Simulation summary

Formula; Symmetry; Functional; Remark; Bulk modulus B0 [GPa]; experiment
Y2CoCu; P4/mmm; SevenNet-l3i5 (machine-learned potential); not the ground state; 82; -
LaPdAg2In4; R-3m; r²SCAN; -; 73; -
Ti2ON2; P1; r²SCAN; -; 231; -
RbLa2Ag3Te8; Cm; r²SCAN+rVV10; -; 25; -
Cs6K3AlSb4; P63/mmc; r²SCAN+rVV10; -; 16; -
Ca4Pd3Au; P4/mmm; r²SCAN; -; 60; -
AgBi3; R-3m; r²SCAN+rVV10; -; 61; -
Al8Sn; I4/mmm; HSE06; -; 74; -
Bi2O2(SeO4); Ccce; r²SCAN; -; 109; -
Co5Al3; Cmmm; r²SCAN; -; 190; -
magnesium tetraboride (MgB4); Pnma; LDA; -; 170; -
Al2SiSe; I-42d; PET-OMat-S (machine-learned potential); -; 58; -
CaTi3O(PO4)3; P21/m; r²SCAN+U; -; 89; -
Cu3ZrSe4; P-43m; r²SCAN; -; 33; -
Ba4N12Te; R-3; r²SCAN; -; 32; -
post-perovskite magnesium metagermanate; Cmcm; r²SCAN; -; 191; MgGeO3 (ilmenite, R-3): bulk modulus = 187 GPa (cubic-anvil XRD)
MgNa2SnTe4; I-4; HSE06; doubtful: it relaxed to a cell whose proportions differ from the given one's by over 8%; 20; -
MoSI; F-43m; r²SCAN; -; 49; -
IrPt2Ni; Pmmm; HSE06; doubtful; 227; -
Sr4AgAu3; Pmm2; r²SCAN; -; 39; -
BaLa2FeS5; I4/mcm; r²SCAN; -; 62; -
La6SbAs3S2; C2/m; r²SCAN+rVV10; -; 72; -
ordered Ga0.5Al0.5Sb; C2/m; PBEsol; -; 50; -
tetragonal rutile stannic oxide; -; PET-OMAD-S (machine-learned potential); -; 182; bulk modulus = 212.3 GPa (single crystal, 298 K, ultrasonic pulse superposition)